Computed values

formula & symmetry & system & measured & theory & remark & result \\
\hline
tetragonal zinc antimonate (100)/tetragonal tin dioxide (100) & - & - & - & r²SCAN+rVV10 with HSE06 band edges & - & band offset VBM(ZnSb₂O₆) − VBM(SnO₂) -0.0862 eV; band offset CBM(ZnSb₂O₆) − CBM(SnO₂) -0.127 eV \\
HfMoSn₂S₈ & C2/m & +1.6% biaxial (001) strain at constant perpendicular cell length & - & PET-OMAD-S (machine-learned potential) & - & ΔE vs. the undeformed cell 3.039 meV/atom; mean biaxial stress (tension positive) 1.320 GPa \\
Ir₂B₃ & P6₃/mmc & neutral boron vacancy (V_B) (6-fold site), Ir-rich limit, 70-atom supercell & - & MACE-MPA-0 (machine-learned potential) & doubtful: it relaxed to a cell whose proportions differ from the given one's by over 8% & ΔEf -0.2 eV \\
PtIn₅ & P2₁/m & - & - & DFT-r2SCAN & - & real relative permittivity (n² − k²) at 633 nm -23; imaginary dielectric function ε2(633 nm) 25 \\
amorphous phosphorus-selenium-sulfur (5 at.% P, 51 at.% Se and 44 at.% S) & - & - & - & r²SCAN+rVV10 & a learned potential made the glass; this method failed its lab check; its conductivities tend to be low & Allen–Feldman thermal conductivity κAF at room temperature 0.127 W/m-K; α(300 K) 0.0977 mm²/s \\
Ba4Fe3O10 & I4/mmm & - & - & r²SCAN+U & - & mean Bader basin volume V_Bader of Ba 21.3 Å^3; mean Bader basin volume V_Bader of Fe 7.1 Å^3; mean Bader basin volume V_Bader of O 12.3 Å^3 \\
Zn4SeS3 & R3m & at 600 K & - & DFT-r2SCAN & - & lattice thermal conductivity κL 8.0 W/m-K; lattice contribution to thermal conductivity in the isotopically pure limit 8.1 W/m-K; polycrystalline lattice thermal conductivity (100 nm grain size) 4.1 W/m-K; lattice heat diffusivity 4.0 mm²/s; CV 1.99 MJ/(m³ K); heat-capacity-weighted mean anharmonic linewidth relative to frequency (%) 4.0 \\
InAsTe₃ & P2₁/m & - & - & r²SCAN with spin–orbit coupling & The undoped crystal's own electrons and holes change the coefficient by 10 μV/K or more up to 10²⁰ per cm³ at 300 K, up to 10²¹ at 600 K and up to 10²¹ at 900 K, and the second set's often at heavier doping and lower temperature too. Those values, of which some even have their sign reversed, hang on the overlap, and on giving electrons and holes the same relaxation time. r2SCAN can close a real gap. HSE06 gives these bands a gap of 0.09 eV & number density of carriers of each sign without doping at room temperature 2.2e+19 cm^-3; number density of carriers of each sign without doping at 600 K 5.1e+19 cm^-3; number density of carriers of each sign without doping at 900 K 1.1e+20 cm^-3 \\
CoRh₃O₆ & R3m & - & - & r²SCAN+U & - & mean atomic volume 11 Å³ per atom \\
Sr5Ir6O18 & Im-3 & - & - & r²SCAN, from the optical spectrum & - & Drude plasma frequency 0.84 eV \\
CaAg₂PdF₆ & C2/m & p-type carriers & - & HSE06 with spin–orbit coupling & The holes are so heavy that they may hop rather than move in bands, which the calculation assumes & Seebeck coefficient at room temperature and a carrier concentration of 1e+18 cm⁻³ 779 uV/K; Seebeck coefficient at room temperature and a carrier concentration of 1e+19 cm⁻³ 580 uV/K; Seebeck coefficient at room temperature and a carrier concentration of 1e+20 cm⁻³ 382 uV/K; Seebeck coefficient at room temperature and a carrier concentration of 1e+21 cm⁻³ 182 uV/K \\
Fe₃Co₃Pt₂Ni₂ & P4mm & - & - & MACE-MPA-0 (machine-learned potential) & - & polycrystalline shear modulus in the Voigt-Reuss-Hill approximation 74.48 GPa; VRH Young's modulus 199.3 GPa; C11 264.1 GPa; C12 155.0 GPa; C13 191.2 GPa; C33 240.6 GPa \\
C₁₂H₂₁CuN₂Si & P1̄ & - & - & r²SCAN with spin–orbit coupling & - & spin splitting of the valence band 0.00 meV; valence-band spin-splitting coefficient α 0.00 eV Å; conduction-band spin splitting 0.00 meV; conduction-band spin-splitting coefficient α 0.00 eV Å \\
W₃Co₃Al₂ & R32 & - & - & EAM (force field) & - & polycrystalline shear modulus in the Voigt-Reuss-Hill approximation 56.84 GPa; VRH Young's modulus 154.1 GPa; C11 263.0 GPa; C12 144.9 GPa; C13 139.5 GPa; C33 229.2 GPa \\
BaSrZrS₄ & I4mm & - & - & r²SCAN+rVV10 shifted to the HSE06 gap & - & static index of refraction (electronic only) 2.53; ε∞ 6.42; refractive index n (λ = 589 nm) 2.83; static electronic birefringence 0.026; birefringence Δn at 589 nm 0.027; photon energy at which the direct absorption coefficient reaches 1 μm⁻¹ 1.70 eV \\
TiFeGe & I4/mmm & - & - & DFT-r2SCAN & - & Ti 3d contribution to N(EF) in states per eV per Ti atom 0.85; Fe 3d contribution to N(EF) in states per eV per Fe atom 0.55; Ge 4s contribution to N(EF) in states per eV per Ge atom 0.010; Ge 4p contribution to N(EF) in states per eV per Ge atom 0.12 \\
Co₃Sb₄O₆F₆ & R3 & - & - & r²SCAN+U & - & calculated band-gap energy 3.0 eV \\
arsenolite (As₄O₆) & - & - & - & HSE06+D3 & - & net magnetization 0.0 Bohr magnetons per atom \\
V₂AuGa & P4/mmm & - & - & DFT-r2SCAN & - & magnitude of the spin contribution to the vanadium magnetic moment in the presence of SOC 1.69 Bohr magnetons \\
Li₂NbO₃ & C2/m & - & - & DFT-r2SCAN & - & Li a-axis RMS displacement at 298 K 0.155 Å; root mean square displacement (RMSD) of Li along the crystallographic b axis at 298 K 0.128 Å; 298 K rms displacement ⟨u_c²⟩^(1/2) of lithium atoms 0.147 Å; Nb a-axis RMS displacement at 298 K 0.057 Å; root mean square displacement (RMSD) of Nb along the crystallographic b axis at 298 K 0.057 Å; 298 K rms displacement ⟨u_c²⟩^(1/2) of niobium atoms 0.069 Å \\
Sc12Co6In & Im-3 & - & - & DFT-r2SCAN & - & mean Bader basin volume V_Bader of Sc 13.9 Å^3; mean Bader basin volume V_Bader of Co 24.2 Å^3; mean Bader basin volume V_Bader of In 42.0 Å^3 \\
garnet-type Na₃Li₃Fe₂F₁₂ & - & - & - & r²SCAN+U & - & electron occupation of the 3d subshell per iron atom 5.5; occupied Fe 3d band centre relative to the VBM -4.90 eV; electron occupation of the 2p subshell per fluorine atom 5.8; occupied F 2p band centre relative to the VBM -1.96 eV \\
Ba₃P₄ & Fdd2 & - & volume 29.74 Å³/atom (diffraction) & r²SCAN+rVV10 & - & mean atomic volume 30 Å³ per atom \\
KLiSn2O2F6 & Pnma & - & - & derived from HSE06, and from the study of self-trapping (r²SCAN, with the carrier's self-interaction removed), with any spin-orbit correction & - & calculated energy gap, corrected for any spin-orbit coupling, minus the depth of the self-trapped hole (STH) state measured from the VBM 1.34 eV \\
amorphous antimony-selenium-sulfur (39 at.% Sb, 27 at.% Se and 34 at.% S) & - & - & - & r²SCAN+rVV10 & a learned potential made the glass & specific heat capacity in the harmonic approximation at 500 K 0.306 J/g·K; specific heat capacity in the harmonic approximation at 600 K 0.308 J/g·K \\
Th₇Os₃ & P6₃mc & - & - & DFT-r2SCAN & - & shear modulus of elasticity 27.0 GPa; tensile modulus 72.9 GPa; Poisson ratio (ν) 0.35; density 13.2 g cm⁻³; B 80.6 GPa; universal anisotropy index (5G_V/GR + KV/KR − 6) 0.08 \\
NbRhP (210) & Pnma & P-terminated, with Nb beneath & - & DFT-r2SCAN & - & average surface stress (fxx + fyy)/2 (positive in tension) 2.4 N/m \\
BaPt2O6 & P-31m & - & - & DFT-r2SCAN & - & one-dimensional rms displacement of Ba atoms at 298 K 0.102 Å; one-dimensional rms displacement of Pt atoms at 298 K 0.079 Å; one-dimensional rms displacement of O atoms at 298 K 0.106 Å \\
TaWS3Se & P3m1 & - & - & r²SCAN+D3(BJ) & without LO-TO splitting & ω_max(Γ) 421 cm^-1 \\
Ruddlesden-Popper K₃Ni₂F₇ & - & - & - & r²SCAN+U & - & one-dimensional rms displacement of K atoms at 298 K 0.115 Å; one-dimensional rms displacement of Ni atoms at 298 K 0.074 Å; one-dimensional rms displacement of F atoms at 298 K 0.114 Å \\
SrB₂O₂(OH)₄ & C2/c & - & - & DFT-r2SCAN & - & hull distance 0.0 meV/atom; E_coh per atom 5.19 eV/atom; density 3.01 g cm⁻³ \\
Au2GaAl & R3m & - & - & DFT-r2SCAN & - & width of the energy range where the principal components of Re ε differ in sign 0.00 eV; average interband ε₂ between 800 and 2500 nm 48 \\